Calculated properties

* neodymium iron germanide NdFe2Ge2 in I4/mmm, #139: r2SCAN (remark: 4f moments left out) maximum atomic magnetic moment μ_max 2.82 μ_B, μ_0M_s 0.71 T, abs((N_↑ − N_↓)/(N_↑ + N_↓)) at EF 28 %, magnetic energy difference ΔE = E_other − EFM (lowest-energy other order) 22 meV per magnetic atom [observed: saturation moment per atom = 0.64 μB (in a saturating field, along c, 2 K, SQUID magnetisation at 55 kOe)]
* promethium mercury sulfide Pm6HgS4 in Cmcm, #63: r²SCAN+rVV10 (remark: 4f moments left out; the magnetic order is undecided) maximum atomic magnetic moment μ_max 0.07 μ_B, μ_0M_s 0.03 T, abs((N_↑ − N_↓)/(N_↑ + N_↓)) at EF 1 %
* Co2B2O3Se3 in P1, #1: r²SCAN+rVV10 (remark: the magnetic order is undecided) maximum atomic magnetic moment μ_max 1.89 μ_B, μ_0M_s 0.01 T, abs((N_↑ − N_↓)/(N_↑ + N_↓)) at EF 11 %
* KMnHTe in Cmcm, #63: r²SCAN+rVV10 maximum atomic magnetic moment μ_max 3.67 μ_B, μ_0M_s 0.00 T, magnetic energy difference ΔE = E_other − EFM (lowest-energy other order) -65 meV per magnetic atom
* hafnium vanadium oxide HfVO4 in P2_1/c, #14: r²SCAN+U (remark: the magnetic order is undecided) maximum atomic magnetic moment μ_max 0.84 μ_B, μ_0M_s 0.18 T, magnetic energy difference ΔE = E_other − EFM (lowest-energy other order) 0.0 meV per magnetic atom
* Pd in Fm-3m: r2SCAN maximum atomic magnetic moment μ_max 0.44 μ_B, μ_0M_s 0.32 T, abs((N_↑ − N_↓)/(N_↑ + N_↓)) at EF 79 %, magnetic energy difference ΔE = E_other − EFM (lowest-energy other order) 12 meV per magnetic atom
* sodium vanadium oxide Na2VO3 in C2/m, #12: r2SCAN (remark: the magnetic order is undecided) maximum atomic magnetic moment μ_max 0.80 μ_B, μ_0M_s 0.18 T
* copper mercury aluminum oxide CuHg3AlO5 in P2_1, #4: r²SCAN+rVV10 maximum atomic magnetic moment μ_max 0.60 μ_B, μ_0M_s 0.00 T, magnetic energy difference ΔE = E_other − EFM (lowest-energy other order) -21 meV per magnetic atom
* barium magnesium manganese oxide Ba8MgMn3O12 in Pm, #6: r²SCAN+U maximum atomic magnetic moment μ_max 3.84 μ_B, μ_0M_s 0.00 T, magnetic energy difference ΔE = E_other − EFM (lowest-energy other order) -36 meV per magnetic atom
* calcium yttrium phosphide Ca2YP in Ibam, #72: r2SCAN maximum atomic magnetic moment μ_max 0.02 μ_B, μ_0M_s 0.02 T, abs((N_↑ − N_↓)/(N_↑ + N_↓)) at EF 33 %
* zinc chromium telluride ZnCr2Te4 in Fd-3m, #227: r2SCAN maximum atomic magnetic moment μ_max 3.14 μ_B, μ_0M_s 0.38 T, magnetic energy difference ΔE = E_other − EFM (lowest-energy other order) 11 meV per magnetic atom
* calcium chromium niobium oxide Ca2CrNbO6 in P2_1/c, #14: r²SCAN+U maximum atomic magnetic moment μ_max 2.39 μ_B, μ_0M_s 0.00 T, magnetic energy difference ΔE = E_other − EFM (lowest-energy other order) -13 meV per magnetic atom
* lanthanum thorium manganese carbide LaTh2Mn3C6 in Amm2, #38: PBEsol (remark: the magnetic order is undecided) maximum atomic magnetic moment μ_max 1.50 μ_B, μ_0M_s 0.00 T, abs((N_↑ − N_↓)/(N_↑ + N_↓)) at EF 0.00 %, magnetic energy difference ΔE = E_other − EFM (lowest-energy other order) -6 meV per magnetic atom
* Fe3CoAl4 in P1: r2SCAN maximum atomic magnetic moment μ_max 2.64 μ_B, μ_0M_s 0.00 T, abs((N_↑ − N_↓)/(N_↑ + N_↓)) at EF 0.00 %
* ruthenium chromium germanide Ru2CrGe in Fm-3m, #225: r2SCAN maximum atomic magnetic moment μ_max 2.33 μ_B, μ_0M_s 0.00 T, magnetic energy difference ΔE = E_other − EFM (lowest-energy other order) -62 meV per magnetic atom [observed: ordered moment = 1.45 μB (Heusler, for Cr, powder neutron diffraction)]
* nickel indium tin oxide NiIn2SnO6 in P2_1/c, #14: r²SCAN+U maximum atomic magnetic moment μ_max 1.69 μ_B, μ_0M_s 0.00 T, magnetic energy difference ΔE = E_other − EFM (lowest-energy other order) -2.2 meV per magnetic atom
* intermetallic Fe4Os in Fmmm, #69: r2SCAN maximum atomic magnetic moment μ_max 2.88 μ_B, μ_0M_s 0.00 T, abs((N_↑ − N_↓)/(N_↑ + N_↓)) at EF 0.00 %, magnetic energy difference ΔE = E_other − EFM (lowest-energy other order) -9 meV per magnetic atom
* MnFeN2 in P-4m2: PBEsol maximum atomic magnetic moment μ_max 0.67 μ_B, μ_0M_s 0.27 T, abs((N_↑ − N_↓)/(N_↑ + N_↓)) at EF 11 %, magnetic energy difference ΔE = E_other − EFM (lowest-energy other order) 5 meV per magnetic atom
* Cu3MgSi4O12 in P-1: r²SCAN+U (remark: the magnetic order is undecided) maximum atomic magnetic moment μ_max 0.76 μ_B, μ_0M_s 0.05 T, magnetic energy difference ΔE = E_other − EFM (lowest-energy other order) -1 meV per magnetic atom
* Ti3O5 (trititanium pentaoxide) in P-1, #2: r²SCAN+U (remark: the magnetic order is undecided) maximum atomic magnetic moment μ_max 0.66 μ_B, μ_0M_s 0.13 T, magnetic energy difference ΔE = E_other − EFM (lowest-energy other order) -9.3 meV per magnetic atom
* titanium vanadium manganese carbide Ti2VMn2C2 in I4/mmm, #139: r2SCAN maximum atomic magnetic moment μ_max 2.77 μ_B, μ_0M_s 0.00 T, abs((N_↑ − N_↓)/(N_↑ + N_↓)) at EF 0.00 %
* Zr2Fe2Sn in P4/mbm: PBEsol (remark: the magnetic order is undecided) maximum atomic magnetic moment μ_max 1.54 μ_B, μ_0M_s 0.37 T, abs((N_↑ − N_↓)/(N_↑ + N_↓)) at EF 10 %, magnetic energy difference ΔE = E_other − EFM (lowest-energy other order) 4 meV per magnetic atom
* iron tantalum selenide Fe3TaSe5 in P2_1/m, #11: r²SCAN+rVV10 maximum atomic magnetic moment μ_max 3.06 μ_B, μ_0M_s 0.00 T, abs((N_↑ − N_↓)/(N_↑ + N_↓)) at EF 0.00 %, magnetic energy difference ΔE = E_other − EFM (lowest-energy other order) -213 meV per magnetic atom
* cadmium iron telluride CdFe2Te4 in I-4, #82: r2SCAN maximum atomic magnetic moment μ_max 3.43 μ_B, μ_0M_s 0.00 T, magnetic energy difference ΔE = E_other − EFM (lowest-energy other order) -392 meV per magnetic atom